{"compound": "tetragonal Hf4MnFeIr2", "space_group": "#123", "system": "1/1 superlattice", "method": "PBEsol+DMFT", "electronic heat capacity coefficient γ [mJ/(mol K²)]": 24.064}
{"compound": "YRu3B2", "space_group": "P6/mmm", "method": "r²SCAN, quasi-harmonic to first order, at constant pressure, with the electrons' part, if any", "heat capacity at constant pressure at 300 K by r2SCAN [J/(mol K)]": 132.0}
{"compound": "rhombohedral LiTlRu2O8", "space_group": "#148", "method": "r²SCAN", "energy above hull [meV/atom]": 106, "cohesive energy [eV/atom]": 4.24, "states at Fermi level [per eV per atom]": 0.41, "unenhanced Sommerfeld coefficient [mJ/(mol K²)]": 11.6, "density [g/cm³]": 5.06, "formation energy with spin-orbit coupling [eV/atom]": -0.975}
{"compound": "tetragonal MgIr4Al3", "space_group": "#123", "method": "r²SCAN", "energy above hull [meV/atom]": 0.0, "cohesive energy [eV/atom]": 6.07, "states at Fermi level [per eV per atom]": 0.13, "unenhanced Sommerfeld coefficient [mJ/(mol K²)]": 2.48, "density [g/cm³]": 13.33, "formation energy with spin-orbit coupling [eV/atom]": -0.920}
{"compound": "rhombohedral lithium hexafluoroaurate (LiAuF6)", "space_group": "#148", "method": "r²SCAN", "isochoric heat capacity (50 K) [J/(mol K)]": 34.4, "isochoric heat capacity (100 K) [J/(mol K)]": 78.4, "isochoric heat capacity (200 K) [J/(mol K)]": 133.6, "isochoric heat capacity (298 K) [J/(mol K)]": 160.8, "isochoric heat capacity (600 K) [J/(mol K)]": 188.0, "isochoric heat capacity (1000 K) [J/(mol K)]": 195.2}
{"compound": "tetragonal Rh5Co", "space_group": "#123", "system": "uniaxial strain ε = -2% along [001]", "method": "PBEsol+DMFT", "electronic heat capacity coefficient γ [mJ/(mol K²)]": 38.412}
{"compound": "hexagonal scandium monoselenide (ScSe)", "space_group": "#194", "method": "GGA-PBEsol", "lowest optical phonon at the zone centre (negative if imaginary) [cm⁻¹]": 159.4, "mean linear thermal expansion coefficient at 300 K [10⁻⁶/K]": 11.62, "thermal expansion coefficient across the c axis at 300 K [10⁻⁶/K]": 12.10, "thermal expansion coefficient along the c axis at 300 K [10⁻⁶/K]": 10.67, "mean Grüneisen parameter at 300 K": 1.564, "heat capacity at constant pressure at 300 K [J/(mol K)]": 48.50}
{"compound": "cubic VMnFeGa", "space_group": "#216", "system": "uniaxial strain ε = +1.2% along [111]", "method": "PBEsol+DMFT", "electronic heat capacity coefficient γ [mJ/(mol K²)]": 17.916}
{"compound": "BaAg8In4", "space_group": "I4/mmm", "method": "r²SCAN", "energy above hull [meV/atom]": 93, "cohesive energy [eV/atom]": 2.77, "states at Fermi level [per eV per atom]": 0.34, "unenhanced Sommerfeld coefficient [mJ/(mol K²)]": 10.5, "density [g/cm³]": 8.68}
{"compound": "orthorhombic Sc2Fe3Ge4", "space_group": "#69", "method": "r²SCAN", "energy above hull [meV/atom]": 101, "cohesive energy [eV/atom]": 4.52, "states at Fermi level [per eV per atom]": 0.42, "unenhanced Sommerfeld coefficient [mJ/(mol K²)]": 8.82, "density [g/cm³]": 6.52}
{"compound": "tetragonal LaNiO3", "space_group": "#127", "experiment": "LaNiO3 (R-3c): Sommerfeld coefficient = 11.7 mJ/(mol K²) (on a single crystal); LaNiO3 (perovskite, R-3c): density = 7.212 g/cm³ (from unit-cell volume)", "method": "r²SCAN+U", "energy above hull [meV/atom]": 15, "states at Fermi level [per eV per atom]": 0.12, "unenhanced Sommerfeld coefficient [mJ/(mol K²)]": 1.40, "density [g/cm³]": 7.20}
{"compound": "Ge3SiO8", "space_group": "C2/m", "method": "PET-OMAD-S (machine-learned potential)", "lowest optical phonon at the zone centre (negative if imaginary) [cm⁻¹]": 150.9, "mean linear thermal expansion coefficient at 300 K [10⁻⁶/K]": 5.285, "mean Grüneisen parameter at 300 K": 1.188, "heat capacity at constant pressure at 300 K [J/(mol K)]": 200.9, "entropy at 298.15 K [J/(mol K)]": 151.8}
{"compound": "tetragonal Ir3Co", "space_group": "#139", "system": "uniaxial strain ε = -2% along [001]", "method": "PBEsol+DMFT", "electronic heat capacity coefficient γ [mJ/(mol K²)]": 15.612}
{"compound": "hexagonal UCoGa", "space_group": "#189", "experiment": "Sommerfeld coefficient = 39.9 mJ/(mol K²) (Fe2P type), density = 11.96 g/cm³ (300 K)", "method": "r²SCAN", "energy above hull [meV/atom]": 0.0, "cohesive energy [eV/atom]": 4.67, "states at Fermi level [per eV per atom]": 0.68, "unenhanced Sommerfeld coefficient [mJ/(mol K²)]": 4.80, "density [g/cm³]": 12.2, "formation energy with spin-orbit coupling [eV/atom]": -0.359}
{"compound": "tetragonal Y2Cu4GaAl3", "space_group": "#115", "method": "r²SCAN", "energy above hull [meV/atom]": 60, "cohesive energy [eV/atom]": 4.19, "states at Fermi level [per eV per atom]": 0.45, "unenhanced Sommerfeld coefficient [mJ/(mol K²)]": 10.7, "density [g/cm³]": 5.69}
{"compound": "monoclinic SrRh2O4", "space_group": "#13", "method": "harmonic phonons in HSE06 (as a correction to r²SCAN's)", "vibrational entropy at 298 K by HSE06 [J/(mol K)]": 126.7, "harmonic heat capacity at 298 K by HSE06 [J/(mol K)]": 130.2, "ratio of the lowest phonon gap's upper edge to its lower (1 if there is no gap) by HSE06": 1.15, "highest phonon at Γ without the LO shift by HSE06 [cm⁻¹]": 641, "most imaginary phonon (negative, or 0 if there is none) by HSE06 [cm⁻¹]": 0, "lowest optical phonon at Γ (negative if imaginary) by HSE06 [cm⁻¹]": 95}
{"compound": "rhombohedral Li4IrGa2", "space_group": "#166", "method": "r²SCAN, quasi-harmonic to first order, at constant pressure, with the electrons' part, if any", "heat capacity at constant pressure at 300 K by r2SCAN [J/(mol K)]": 158.2}
{"compound": "ZrRu4Si3", "space_group": "P4/mmm", "system": "on the lattice of ZrRu4Al3", "method": "PBEsol+DMFT", "electronic heat capacity coefficient γ [mJ/(mol K²)]": 3.264}
{"compound": "trigonal MoTiSiC3", "space_group": "#156", "method": "PBEsol+DMFT", "electronic heat capacity coefficient γ [mJ/(mol K²)]": 7.236}
{"compound": "cubic K2GdIrO6", "space_group": "#225", "method": "r²SCAN", "energy above hull [meV/atom]": 0.0, "cohesive energy [eV/atom]": 4.84, "states at Fermi level [per eV per atom]": 0.45, "unenhanced Sommerfeld coefficient [mJ/(mol K²)]": 10.6, "density [g/cm³]": 6.08, "formation energy with spin-orbit coupling [eV/atom]": -1.866}
{"compound": "orthorhombic Cu6Mn13Al5Te24", "space_group": "#21", "method": "a learned potential, quasi-harmonic to first order, at constant pressure, without any electrons' part, on a structure that the potential relaxed and DFT didn't", "heat capacity at constant pressure at 300 K by a learned potential [J/(mol K)]": 1147}
{"compound": "monoclinic Ta2V2C3", "space_group": "#12", "method": "r²SCAN", "energy above hull [meV/atom]": 2, "cohesive energy [eV/atom]": 7.55, "states at Fermi level [per eV per atom]": 0.50, "unenhanced Sommerfeld coefficient [mJ/(mol K²)]": 8.26, "density [g/cm³]": 10.51, "formation energy with spin-orbit coupling [eV/atom]": -0.681}
{"compound": "cubic NiTh6Cl15", "space_group": "#229", "method": "r²SCAN+rVV10", "energy above hull [meV/atom]": 44, "cohesive energy [eV/atom]": 5.05, "states at Fermi level [per eV per atom]": 0.20, "unenhanced Sommerfeld coefficient [mJ/(mol K²)]": 10.6, "density [g/cm³]": 4.79, "formation energy with spin-orbit coupling [eV/atom]": -2.198}
{"compound": "cubic ScNbRuRh", "space_group": "#216", "method": "r²SCAN", "energy above hull [meV/atom]": 104, "cohesive energy [eV/atom]": 6.14, "states at Fermi level [per eV per atom]": 0.77, "unenhanced Sommerfeld coefficient [mJ/(mol K²)]": 7.24, "density [g/cm³]": 8.83}